First-principles data

Crystal; Symmetry; System; Functional; Remark; Highest optical phonon frequency at Γ [cm-1]; observed
ordered Mg0.5Hg0.5O; R-3m; P = 8 GPa; DFT (r2SCAN); without LO-TO splitting; 721; -
open-framework silicon (Si24); Cmcm; [010] axis strained uniaxially by -1.6%; GFN1-xTB (tight binding); without LO-TO splitting; 491; unstrained Si (Fd-3m): highest zone-centre phonon 520.9 cm⁻¹ (Raman)
fluorite ceria; -; -; rev-vdW-DF2; without LO-TO splitting; 429; highest zone-centre phonon 464 cm⁻¹ (cubic fluorite, ceramic, 300 K, Raman scattering)
AgBiOTe; P4/nmm; -; DFT (r2SCAN); without LO-TO splitting; 374; -
zincblende cadmium sulfide; -; -; DFT (PBEsol); without LO-TO splitting; 235; CdS (F-43m): highest zone-centre phonon 246 cm⁻¹ (film, 4.1 nm, 100 K, in situ resonant Raman)
ordered Zr1.5Hf0.5AlC; P-3m1; -; SevenNet-l3i5 (machine-learned potential); without LO-TO splitting; 515; -
MgRuSn4; I4/mcm; -; DFT (r2SCAN); without LO-TO splitting; 281; -
SrMg3Cu; P2_1/m; -; MACE-MPA-0 (machine-learned potential); without LO-TO splitting; 240; -
Rb3AlO3; C2/m; -; DFT (r2SCAN); without LO-TO splitting; 743; -
CoPO4 (cobalt(III) phosphate); C222_1; -; r²SCAN+U; without LO-TO splitting; 1117; -
Mn2CrO4; C2/c; -; r²SCAN+U; without LO-TO splitting; 653; -
SrGeN2O8; C2/m; -; DFT (PBEsol); without LO-TO splitting; 1119; -
Zr6WPt; I4/mmm; -2.4% uniaxial strain along [110]; PET-MAD-S 1.6 (machine-learned potential); without LO-TO splitting; 202; -
ZnSO4 (zinc sulfate); F-43m; -; DFT (r2SCAN); "has imaginary modes; without LO-TO splitting"; 1172; -
Ba2Cu2PtO6; R-3m; -; DFT (r2SCAN); "has imaginary modes; without LO-TO splitting"; 690; -
TeSO6; R-3; lattice fixed to that of TeSeO6; DFT (PBEsol); without LO-TO splitting; 668; -
ordered Sc0.25Ga0.25Al0.5N; Cmmm; uniaxially strained by +1.5% along [100], zero transverse strain; DFT (r2SCAN); without LO-TO splitting; 748; -
Ti2N2Te; P-3m1; -; MACE-MPA-0 (machine-learned potential); without LO-TO splitting; 459; -
CeSc3(BO3)4 (cerium scandium borate); R32; -; r²SCAN+U; without LO-TO splitting; 1289; -
TlGaCl4 (thallium tetrachlorogallate); Pnma; -; r²SCAN+rVV10; "has imaginary modes; without LO-TO splitting"; 393; -
Bi3SbSe6; P2_1/m; -; r²SCAN+rVV10; without LO-TO splitting; 205; -
Ag4Al3; Immm; -; DFT (PBEsol); without LO-TO splitting; 286; -
ErMoO4; I4_1/amd; -; MACE-MPA-0 (machine-learned potential); without LO-TO splitting; 832; -
TbCu(SO4)(OH)3; Pnma; -; DFT (r2SCAN); without LO-TO splitting; 3737; -